First-principles data

PBE+D4 predicts that the (001) surface of orthorhombic InS (space group Pnnm) (3.9 Å film) has an E_vac − E_CBM of 4.1 eV. r2SCAN+U predicts that ClF5Mo2 (space group I4_1md, no. 109) has a total magnetic moment per atom of 0.0 μB per atom. GGA-PBE gives delta-H2Ti (+2% biaxial strain in the (001) plane) a mean atomic volume of 7 Å^3/atom. In experiments on unstrained H2Ti (Fm-3m), the volume is 7.25 Å³/atom (diffraction). r²SCAN predicts that BiCoO3 (bismuth cobalt oxide) (space group R3, no. 146) has a maximum local moment m_max of 2.72 μ_B, a saturation magnetization of 0.40 T and an energy advantage of parallel spin alignment over the best alternative arrangement of 12 meV per magnetic atom. Experiment gives BiCoO3 (tetragonal, P4mm) an ordered moment of 2.93 μB (for Co, 300 K). r2SCAN, for the best-conducting or the mean polarisation predicts that SrCuSi (strontium copper silicide) (space group P6_3/mmc, no. 194) has a lowest plasmon energy (best-conducting or mean polarization) of 3.16 eV. r²SCAN predicts that CaBiI (calcium bismuth iodide) (space group I4/mmm, no. 139) has a solar absorptance of a flat surface of 42 %, a plasmonic figure of merit −ε′/ε″ at 633 nm of 0.46, a spectral reflectance at 633 nm of 68 %, a light transmittance τ_v of a layer of thickness 10 nm under daylight illumination of 81 % and a reflectivity difference ΔR between polarisations at λ = 633 nm of 62 points. vdW-DF2 predicts that CdGa2SnO6 (cadmium gallium tin oxide) (space group P-3m1, no. 164) (on the lattice of CdAl2SnO6) has a calculated energy gap of 0.0 eV. r²SCAN predicts that CN3ScTi3 (space group Pm-3m, no. 221) has a total magnetic moment per atom of 0.0 μB per atom.